{"formula": "Tb4GaSbS9 (Aea2, 120 atoms per cell, 293 K, diffraction)", "source": "measured", "unit-cell volume [Å³]": 2633}
{"formula": "CoReB (Pnma, Z = 4, diffraction)", "source": "measured", "unit-cell volume [Å³]": 119.2}
{"formula": "C4H3O2 (P21/c, 36 atoms per cell, 173 K, diffraction)", "source": "measured", "unit-cell volume [Å³]": 342.8}
{"formula": "MgB2 (P6/mmm, 3 atoms per cell, diffraction)", "source": "measured", "unit-cell volume [Å³]": 29.04}
{"formula": "PtC5N3H9Cl2 (Pca21, Z = 4, 150 K, diffraction)", "source": "measured", "unit-cell volume [Å³]": 862.6}
{"formula": "C6H4FeN3O4S (P-1, Z = 2, 200 K, diffraction)", "source": "measured", "unit-cell volume [Å³]": 476.2}
{"formula": "Bi24Ti2O40 (γ-Bi2O3-like (bcc), I23, 66 atoms per cell, oxygen content 40-δ, powder X-ray diffraction)", "source": "measured", "unit-cell volume [Å³]": 1062}
{"formula": "Tl2SnCl6 (K2PtCl6 type (J1_1), Fm-3m, Z = 4)", "source": "measured", "unit-cell volume [Å³]": 997}
{"formula": "SrCrSi4O10 (P4/ncc, 64 atoms per cell, diffraction)", "source": "measured", "unit-cell volume [Å³]": 864}
{"formula": "Ba3SrTa2O9 (P63/mmc, 30 atoms per cell, diffraction)", "source": "measured", "unit-cell volume [Å³]": 490.3}
{"formula": "YH9C4N2O8 (Pca21, Z = 4, 180 K, diffraction)", "source": "measured", "unit-cell volume [Å³]": 909.3}
{"formula": "Na (bcc, Im-3m, 2 atoms per cell)", "source": "measured", "unit-cell volume [Å³]": 76.23}